Within DFT-r2SCAN, hexagonal CaNb6Sn6 [P6/mmm] is found to have a lightness (L*) of 74, a CIELAB red-green coordinate a* of 4, a CIELAB b* (+ yellow, − blue) of 2 and a C* value in CIELAB color space of 4. Within r2SCAN+rVV10, triclinic C32H32Br2N4Pd [P-1] is found to have a C 2p electron count per atom (filled states) of 2.8, a carbon 2p band centre (filled states only, valence band top at zero) of -4.99 eV, a Br 4p electron count per atom (filled states) of 5.5 and a bromine 4p band centre (filled states only, valence band top at zero) of -1.54 eV. Within r2SCAN+rVV10, RbYTe4 [P4/nbm] is found to have an electron density-of-states effective mass of 2.6 m_e, an effective density of states in the conduction band at 300 K of 1.1e+20 per cm³, an energy separation to the next conduction band of 0.18 eV, an effective mass (holes) of 0.39 m_e, a hole density-of-states effective mass of 0.88 m_e and an effective valence band density of states (300 K) of 2.1e+19 per cm³. Within DFT-HSE06, trigonal ScLaPt2Al2 [P-3m1] (at 12 GPa) is found to have an average volume per atom of 18 Å3/atom. Within r2SCAN+rVV10 with HSE06 band edges, Pm-3m NdHg(100) on I41/amd ThCl4(001) (remark: this method failed a lab check: a barrier's change between two metals on one substrate; 4f levels left out) is found to have an n-type Schottky barrier of 0.42 eV and a p-type Schottky barrier of 4.66 eV. Within DFT-PBEsol, orthorhombic Cs2Na2NiPdSe4 [Pmm2] is found to have a me* of 0.57 m_e. triclinic C6H12CaO14P2 [P-1] was studied in r2SCAN and r2SCAN+rVV10, where its electronic contribution to the dielectric constant equals 2.51, its ε0 − ε∞ equals 2.34, its refraction index equals 1.58, its birefringence Δn equals 0.183, its optical reflectivity at photon energies below Eg equals 0.051 and its electronic contribution to the polarizability equals 26.9 Å³ per formula unit. triclinic NiCr3P6Te2O24 [P1] was studied in r2SCAN+U, where its bulk modulus K equals 58 GPa. MnP-type PtSi (-1% uniaxial strain along [001]) was studied in MACE-MPA-0 (machine-learned potential), where its average volume per atom equals 15 Å3/atom. Measurements on unstrained PtSi (Pnma) find a volume of 14.95 Å³/atom (diffraction). tetragonal Zr2Ni2InSb [I-42d] was studied in HSE06 + spin-orbit coupling, where its Sa (undoped, 300 K) equals -365 μV/K, its Sa (undoped, 600 K) equals -179 μV/K, its Sa (undoped, 900 K) equals -143 μV/K, its intrinsic Scc(300 K) equals -448 μV/K, its intrinsic Scc(600 K) equals -357 μV/K and its intrinsic Scc(900 K) equals -294 μV/K. orthorhombic Ta5Mo5S2 [Immm] was studied in r2SCAN+rVV10, where its energy cost of exfoliation per unit area (ΔE_exf) equals 31.0 meV/Å^2 and its E_exf (no vdW term) equals 6.5 meV/Å^2. Within DFT-HSE06, rhombohedral Pb7Se3Te4 [R-3m] (-0.8% uniaxial strain along [0001]) is found to have a calculated energy band gap of 1.0 eV. Within DFT-r2SCAN, La2Pd11Ga3Th4O10 [I4/mmm] is found to have an E_form of -2.3 eV/atom. The P_Si-H_i associate in alpha-quartz SiO2 [P3_221] was studied in DFT-HSE06 (remark: P_Si–H_i(+2) is lower with its parts further apart), where its complex binding energy (Fermi level at the valence band maximum, positive means attraction) equals -1.70 eV. triclinic BaAg2SnSeS3 [P1] was studied in r2SCAN+rVV10 and r2SCAN, where its mean energy of the longitudinal polar phonons equals 21 meV. Within DFT-r2SCAN, orthorhombic K3Na4Si3(BF4)F18 [Imm2] is found to have an electron density-of-states effective mass of 0.59 m_e, an effective density of states in the conduction band at 300 K of 1.1e+19 per cm³, an energy separation to the next conduction band of 1.89 eV, a hole density-of-states effective mass of 31 m_e, an effective valence band density of states (300 K) of 4.4e+21 per cm³ and an energy offset between the first and second valence bands of 0.00 eV. tetragonal Cd4BeTe5 [I-4] was studied in DD-r2SCANH with spin-orbit coupling, where its DD-r2SCANH minimum direct gap minus fundamental gap equals 0.00 eV. SrEuCu2Sn4 [Amm2] was studied in DFT-r2SCAN, where its abs(CQ) for Eu equals 87.2 MHz and its highest pure quadrupole resonance frequency of europium equals 24.0 MHz. Within r2SCAN+U, monoclinic Cu3Mn(PO4)4 [Pm] is found to have a Mn local moment of 2.71 μB. C13H17ClN4O3 [P-1] was studied in r2SCAN+rVV10, where its me* equals 6.20 m_e. Ba2OsN2 [I4/mmm] was studied in DFT-PBEsol, where its average volume per atom equals 22 Å3/atom. Within r2SCAN+rVV10, monoclinic UCl3·6H2O [P2/c] is found to have a bulk modulus K of 26 GPa. Within DFT (LDA), D03 Mg3La is found to have an average volume per atom of 25 Å3/atom. Experimentally, it has a volume of 26.29 Å³/atom (diffraction). Within DFT-PBEsol, orthorhombic Ag2HgSiS2Se2 [Fmm2] is found to have a lowest Γ-point phonon frequency excluding acoustic modes (imaginary reported as negative) of 15.52 cm^-1.